| compound | space group | system | measured | method | incompressibility [GPa] |
|---|---|---|---|---|---|
| tetragonal LiCoAs | P4/nmm, #129 | - | - | r²SCAN | 61 |
| orthorhombic CaLaCu₄ | Immm, #71 | - | - | r²SCAN | 65 |
| Nb2CoIrSi2 | P-4m2 | 1 + 1 superlattice | - | LDA | 222 |
| hexagonal VMoP₂ | P6₃/mmc, #194 | at the lattice parameters of MnMoP₂ | - | PET-OMat-S (machine-learned potential) | 209 |
| rhombohedral Si₄CSn₃ | R3m, #160 | - | - | SevenNet-0 (machine-learned potential) | 55 |
| VMn2Pd3 | Amm2 | - | - | r²SCAN | 138 |
| RbNaLi6Si2O8 | C2/m | - | - | r²SCAN | 72 |
| rhombohedral GaSiTe | R-3m, #166 | - | - | r2SCAN+rVV10 | 35 |
| CoNi8Cu6 | P-3m1 | - | - | r²SCAN | 195 |
| hexagonal chlorapatite Ca₅(PO₄)₃Cl | - | - | Ca5(PO4)3Cl (chlorapatite): bulk modulus 93 GPa | r²SCAN | 79 |
| MnP-type CoAs | - | - | bulk modulus 123 GPa (MnP-type orthorhombic, high-pressure diffraction) | r²SCAN | 162 |
| orthorhombic Rh₂InP | Pmmn, #59 | - | - | r²SCAN | 158 |